First-principles data

Task: estimate the PBEsol, harmonic, at constant volume result for cesium rubidium cobalt hydride (CsRbCoH5) (P2_1/m).
Answer: constant-volume heat capacity at 298 K (PBEsol, harmonic approximation) 110.4 J/(mol K)

Task: estimate the r2SCAN+rVV10, harmonic, at constant volume result for protactinium iridium antimonide (Pa3Ir3Sb4) (I-43d) (element: Sb).
Answer: harmonic phonon specific heat Cph at 298 K using the r2SCAN functional 242 J/(mol K)

Task: estimate the r2SCAN, harmonic result for intermetallic LiPtAl2 (Fm-3m).
Answer: ratio of the frequencies just above and just below the lowest phonon gap in r2SCAN (1 for a gapless spectrum) 1.47, E_ZPE (r2SCAN) 48.4 meV/atom and lattice vibrational entropy (r2SCAN, T = 298 K) 99.6 J/(mol K)

Q: What does a learned potential, harmonic, at constant volume, on a structure that the potential relaxed and DFT didn't give for SrCdAsH (P3m1)?
A: The harmonic vibrational heat capacity at T = 298 K using a machine-learning force field (MLFF) is 79.6 J/(mol K).

Q: What does PBEsol, quasi-harmonic to first order, at constant pressure give for hafnium zirconium nitride (Hf3Zr3N) (R3)?
A: The isobaric heat capacity Cp at 300 K (PBEsol) is 164.5 J/(mol K).

Q: What does r2SCAN+rVV10, quasi-harmonic to first order, at constant pressure, with the electrons' part, if any give for rubidium hexafluorosilicate (Rb2SiF6) (Fm-3m)?
A: The r2SCAN isobaric heat capacity at 300 K is 189.9 J/(mol K).

Task: estimate the PET-OMAD-S (machine-learned potential) result for ordered Cd0.5Zn0.5S0.5Se0.5 (P3m1).
Answer: S_298.15 74.30 J/(mol K)

Q: What does PET-OMAD, anharmonic (SCPH), on a structure that the potential relaxed and DFT didn't give for In2Te3 (Cc) (temperature: 600)?
A: The vibrational free energy at 600 K from SCPH with a machine-learned potential is -250.5 meV/atom, the vibrational entropy at 600 K by SCPH in a learned potential is 326.5 J/(mol K) and the lowest temperature of dynamical stability from SCPH with an MLIP is 0.0 K.

Q: What does PBEsol give for Sn3Ge5 (P-43m)?
A: The heat capacity Cp at 300 K is 189.84 J/(mol K) and the S_298.15 is 298.48 J/(mol K).

Task: estimate the PBEsol result for AlB2-type YB2 (P6/mmm).
Answer: lowest optical phonon frequency at Γ (imaginary shown as negative) 356.8 cm⁻¹, average linear CTE at 300 K 5.930 ppm/K, α⊥c(300 K) 5.224 ppm/K, CTE ∥ c at 300 K 7.340 ppm/K, Gruneisen gamma at 300 K 1.208 and heat capacity Cp at 300 K 54.78 J/(mol K)
In the lab, YB2 (P6/mmm) shows a linear thermal expansion coefficient of 8.5 10⁻⁶/K (along c, 300 to 900 K), a linear thermal expansion coefficient of 9.4 10⁻⁶/K (in the basal plane, 300 to 900 K) and a linear thermal expansion coefficient of 8.5 10⁻⁶/K (AlB2 type, along c, 293 to 873 K).

Q: What does PBEsol, harmonic, at constant volume give for barium calcium antimonide (BaCa2Sb2) (P-3m1)?
A: The constant-volume heat capacity at 298 K (PBEsol, harmonic approximation) is 121.0 J/(mol K).

Q: What does PET-OMAD-S (machine-learned potential) give for cadmium tin sulfide (Cd3SnS4) (P4/mmm)?
A: The S_298.15 is 313.04 J/(mol K).

Q: What does PBEsol give for fluorite-type barium chloride (BaCl2)?
A: The lowest optical phonon frequency at Γ (imaginary shown as negative) is 130.7 cm⁻¹, the average linear CTE at 300 K is 21.88 ppm/K, the Gruneisen gamma at 300 K is 1.749, the heat capacity Cp at 300 K is 74.97 J/(mol K) and the S_298.15 is 122.37 J/(mol K).
Measurements on BaCl2 (Pnma) find a heat capacity of 75.1 J/(mol K) (298.15 K) and a standard entropy of 126 J/(mol K) (298.15 K).

Task: estimate the PET-OMAD, anharmonic (SCPH), at 300 K (on a structure that the potential relaxed and DFT didn't) result for silver calcium cadmium iodide (Ag2CaCdI6) (R-3) (temperature: 300).
Answer: mean atomic volume at 300 K by SCPH with a machine-learned force field (MLFF) 34.17 Å³/atom and vibrational entropy at 300 K by SCPH in a learned potential 532 J/(mol K)

Task: estimate the a learned potential, harmonic, at constant volume, on a structure that the potential relaxed and DFT didn't result for NaMgF3 (R3c).
Answer: harmonic vibrational heat capacity at T = 298 K using a machine-learning force field (MLFF) 104.5 J/(mol K)

Task: estimate the r2SCAN, harmonic, at constant volume result for magnesium cobalt boride (MgCo2B2) (I4/mmm).
Answer: harmonic phonon specific heat Cph at 298 K using the r2SCAN functional 94.5 J/(mol K)

Task: estimate the PBEsol result for CaMgS2 (P4/mmm).
Answer: average linear CTE at 300 K 18.19 ppm/K, Gruneisen gamma at 300 K 1.966, heat capacity Cp at 300 K 94.60 J/(mol K) and S_298.15 114.36 J/(mol K)

Q: What does PBEsol, quasi-harmonic to first order, at constant pressure, with the electrons' part, if any give for Nd3Gd(BO3)4 (Pm)?
A: The isobaric heat capacity Cp at 300 K (PBEsol) is 346 J/(mol K).

Task: estimate the PBEsol result for rock-salt yttrium monosulfide (YS) (Fm-3m) (at 1.5 GPa).
Answer: average linear CTE at 300 K 10.02 ppm/K, Gruneisen gamma at 300 K 1.746, heat capacity Cp at 300 K 46.68 J/(mol K) and S_298.15 58.60 J/(mol K)

Task: estimate the PBEsol, harmonic result for lanthanum indium bromide (LaInBr4) (I4_1/amd).
Answer: PBEsol first phonon gap edge ratio (upper/lower, 1 if gapless) 1, PBEsol zero-point energy 16.1 meV/atom and PBEsol vibrational entropy S_vib at 298 K 295.2 J/(mol K)

Q: What does PET-OMAD-S (machine-learned potential) give for CsInSe2 (I4/mcm)?
A: The S_298.15 is 185.08 J/(mol K).

Task: estimate the PBEsol, quasi-harmonic to first order, at constant pressure result for rhabdophane-type lanthanum phosphate (LaPO4).
Answer: isobaric heat capacity Cp at 300 K (PBEsol) 103.8 J/(mol K)
In the lab, LaPO4 (P21/c) shows a heat capacity of 101.3 J/(mol K) (298 K, calorimetry).

Task: estimate the PBEsol result for lead magnesium selenide (PbMgSe2) (R-3m).
Answer: lowest optical phonon frequency at Γ (imaginary shown as negative) 66.85 cm⁻¹, average linear CTE at 300 K 17.34 ppm/K, α⊥c(300 K) 16.71 ppm/K, CTE ∥ c at 300 K 18.59 ppm/K, Gruneisen gamma at 300 K 1.866 and heat capacity Cp at 300 K 99.40 J/(mol K)

Q: What does PET-OMAD-S (machine-learned potential) give for intermetallic AgAl3 (Cmmm)?
A: The lowest optical phonon frequency at Γ (imaginary shown as negative) is 92.00 cm⁻¹, the average linear CTE at 300 K is 19.15 ppm/K, the Gruneisen gamma at 300 K is 2.143, the heat capacity Cp at 300 K is 96.76 J/(mol K) and the S_298.15 is 131.16 J/(mol K).

Task: estimate the self-consistent phonons (a learned potential corrected by PBEsol, on DFT's structure as the potential relaxed it when warm) result for Ti2AlC MAX phase (P6_3/mmc) (temperature: 300).
Answer: lattice vibrational contribution to the entropy at 300 K within SCPH on a PBEsol-corrected potential 72.0 J/(mol K) and temperature above which SCPH gives no imaginary phonon modes (PBEsol-corrected potential) 0.0 K

Task: estimate the PBEsol result for NaCl-type cesium fluoride (CsF).
Answer: average linear CTE at 300 K 36.12 ppm/K, Gruneisen gamma at 300 K 1.817, heat capacity Cp at 300 K 51.54 J/(mol K) and S_298.15 93.40 J/(mol K)
Experiment gives it a linear thermal expansion coefficient of 31.7 10⁻⁶/K (B1, 303 to 348 K), a Grüneisen parameter of 1.49 (NaCl structure, 298 K, thermal expansion data), a heat capacity of 51 J/(mol K) (298 K) and a standard entropy of 88.28 J/(mol K) (298 K).

Q: What does PET-OMAD-S (machine-learned potential) give for β-cobalt aluminide (CoAl)?
A: The average linear CTE at 300 K is 9.535 ppm/K, the Gruneisen gamma at 300 K is 1.626, the heat capacity Cp at 300 K is 43.46 J/(mol K) and the S_298.15 is 41.92 J/(mol K).
Experimentally, it has a standard entropy of 54.4 J/(mol K) (cubic, 298 K).

Q: What does PBEsol give for GeSiC2 (P-4m2)?
A: The S_298.15 is 46.00 J/(mol K).

Task: estimate the r2SCAN+rVV10, harmonic result for lithium barium antimonide (LiBaSb) (P6_3/mmc) (element: Ba).
Answer: ratio of the frequencies just above and just below the lowest phonon gap in r2SCAN (1 for a gapless spectrum) 1.7, E_ZPE (r2SCAN) 28.4 meV/atom, lattice vibrational entropy (r2SCAN, T = 298 K) 118.2 J/(mol K), centroid of the Ba-projected phonon DOS calculated with r2SCAN 76 cm⁻¹, barium mean force constant ⟨F⟩ calculated with r2SCAN 54 N/m and 1D u_rms(Ba) at 0 K (r2SCAN) 0.0423 angstrom

Q: What does PBEsol give for Mg4H5F3 (Imm2)?
A: The average electronic part of the relative permittivity is 2.943, the average linear CTE at 300 K is 8.216 ppm/K, the Gruneisen gamma at 300 K is 0.657, the heat capacity Cp at 300 K is 179.4 J/(mol K), the S_298.15 is 166.4 J/(mol K) and the directionally averaged long-wavelength refractive index is 1.716.

Task: estimate the PET-MAD, by thermodynamic integration result for CaZnF4 (I41/a).
Answer: melting temperature Tm calculated with a foundation potential 997 K, uMLIP-predicted latent heat of melting 54.6 kJ/mol and ΔV/V on melting (uMLIP) 3.6 %
As measured, it has a melting point of 796 °C, or 1069 K.

Q: What does PBEsol, harmonic give for half-Heusler MgAuSn (F-43m)?
A: The maximum lattice vibrational frequency at the PBEsol level is 223 cm⁻¹, the largest imaginary phonon frequency from PBEsol (shown as negative, 0 if none) is 0 cm⁻¹, the lowest zone-centre optic phonon wavenumber calculated with PBEsol (negative when imaginary) is 132 cm⁻¹, the constant-volume heat capacity at 298 K (PBEsol, harmonic approximation) is 71.7 J/(mol K), the average Sn vibrational frequency (PBEsol) is 117 cm⁻¹ and the one-dimensional root mean square displacement of tin atoms at 298 K (PBEsol) is 0.093 angstrom.